Calculated properties

Crystal; Space group; System; Method; Remark; Result; lab value
Cu4ScTiZn2; P4/mmm; -; DFT-r2SCAN; -; bulk modulus B 127 GPa; -
Ca3Ag2Al4; C2/m; -; DFT-r2SCAN; -; "Ca-3d N(EF) per eV per Ca atom 0.36; Ag-4d N(EF) per eV per Ag atom 0.046; Al-3p N(EF) per eV per Al atom 0.52"; -
PtGaSi; F-43m; -; DFT-r2SCAN; -; "reflectivity (450 nm) 38 %; reflectivity (550 nm) 47 %; reflectivity (633 nm) 57 %; reflectivity (650 nm) 60 %"; -
K2CuFe(CN)6; C2/m; -; DFT-r2SCAN; -; "K 3p orbital occupancy per atom 6.0; occupied K 3p band center relative to the valence band maximum -13.02 eV; Cu 3d orbital occupancy per atom 9.2; occupied Cu 3d band center relative to the valence band maximum -2.50 eV; Fe 3d orbital occupancy per atom 6.8; occupied Fe 3d band center relative to the valence band maximum -1.57 eV"; -
zinc-blende beryllium sulfide; -; -; DFT-r2SCAN; signs depend on the cell's orientation; r41^el -0.44 pm/V; -
Cu as an interstitial at the interface of In0.5Al0.5As on InP(001); -; 1.43×10¹⁴ per cm²; DFT-r2SCAN; -; "interface segregation energy with respect to a bulk-like site in InP -0.01 eV; interface segregation energy with respect to a bulk-like site in In0.5Al0.5As -0.03 eV; solute energy within In0.5Al0.5As referenced to that within InP 0.02 eV"; -
In2IrLa5; Pbam; -; DFT-r2SCAN; -; "La-5d N(EF) per eV per La atom 0.96; La-4f N(EF) per eV per La atom 0.097; Ir-5d N(EF) per eV per Ir atom 0.17; In-5s N(EF) per eV per In atom 0.014; In-5p N(EF) per eV per In atom 0.66"; -
F8Na2PuTh; I-4m2; -; r2SCAN+U; -; "magnitude of the Pu spin magnetic moment with spin-orbit coupling 4.98 μ_B; net spin moment with SOC 5.84 μB per formula unit"; -
rock-salt vanadium nitride; -; -; GFN1-xTB (tight binding); -; average volume per atom 8.3 A^3/atom; volume 8.77 Å³/atom (diffraction)
AlPd3Y4; Pmm2; -; DFT-r2SCAN; -; "plasma energy ħω_p 3.07 eV; vF,rms 3.62 ×10⁵ m/s; figure of merit ρ0λ 20.9 ×10⁻¹⁶ Ω m²; minimum plasma frequency 1.91 eV; maximum plasma frequency 3.96 eV; best-axis ρλ 12.2 ×10⁻¹⁶ Ω m²"; -
Fe3Ge4Rh; R3; -; DFT-r2SCAN; -; bulk modulus B 129 GPa; -
Cl6InTl; C2; -; r2SCAN+D3(BJ); -; average volume per atom 27.2 A^3/atom; -
Cr2RhIr5; Amm2; -; DFT-r2SCAN; -; "magnetization 0.21 T; spin polarisation P(EF) 34 %"; -
junction between β-(In0.125Ga0.875)2O3 and β-Al0.75In0.5Ga0.75O3 on β-Ga2O3(001); -; -; a dielectric-dependent hybrid with spin–orbit coupling; this method failed a lab check: barrier for holes; band offset VBM(first layer) − VBM(second layer) -0.102 eV; -
Ca2Ge4NiPd3; P-4m2; -; DFT-r2SCAN; -; Fermi-level density of states 0.47 per eV per atom; -
Br6KNpV; P-31c; -; r2SCAN+U; -; "magnitude of the Np spin magnetic moment with spin-orbit coupling 3.65 μ_B; magnitude of the V spin magnetic moment with spin-orbit coupling 2.61 μ_B; net spin moment with SOC 6.88 μB per formula unit"; -
C2Th3Tl; P6_3/mmc; -; DFT-r2SCAN; -; "shear modulus 36 GPa; Young's modulus E 95 GPa"; -
Br6PbSe; R-3; -; DFT-HSE06; -; computed energy gap 1.74 eV; -
AlIr2Ti; Fm-3m; -; DFT (LDA); -; ΔHf -0.95 eV per atom; -
GeO4Sn; Cmmm; -; DFT-r2SCAN; -; "effective electron mass in the c direction 0.20 m_e; me* along a 0.24 m_e; me*[010] 0.26 m_e"; -
CCeNa2O7P; P2_1/m; -; r2SCAN+U; -; "convex hull distance ΔE_hull 56 meV atom⁻¹; ρ_calc 3.29 g/cm^3"; -
MgNa2Se4Sn; I-4; -; DSH; -; computed energy gap 3.46 eV; -
Ge4Mo3N9; R3m; -; r2SCAN, for the best-conducting or the mean polarisation; -; threshold energy for interband transitions to give ε″ = 1 (most conductive or averaged polarisation) 0.32 eV; -
ZrN; Fm-3m; V migration by the vacancy mechanism, rock-salt, on Zr's site, paired with a vacancy of Zr; DFT-r2SCAN; The lowest form has the vacancy as far from the guest as the definition allows, so they may repel, and be kept together only by the definition; "barrier to long-range migration in three dimensions 3.90 eV; highest saddle-point energy for solute jumps 3.16 eV"; -